With PBEsol+DMFT at 600 K with no U on the anions, we obtain for Mn₄Ta₂O₉ (space group P3̄c1) a photon energy at which an insulator's DMFT absorption coefficient reaches 5 μm⁻¹ of 3.2 eV, a DMFT absorption coefficient at 633 nm of 0.0 per μm, a reflectance at a wavelength of 633 nm from dynamical mean-field theory of 15 %, a PM-state gap in the DMFT optical-response calculation of 2.8 eV and a DMFT-calculated solar absorptivity of the insulator at a film thickness of 200 nm of 5 %. In experiments on it, the band gap is 3.5 eV (powder, UV-vis diffuse reflectance).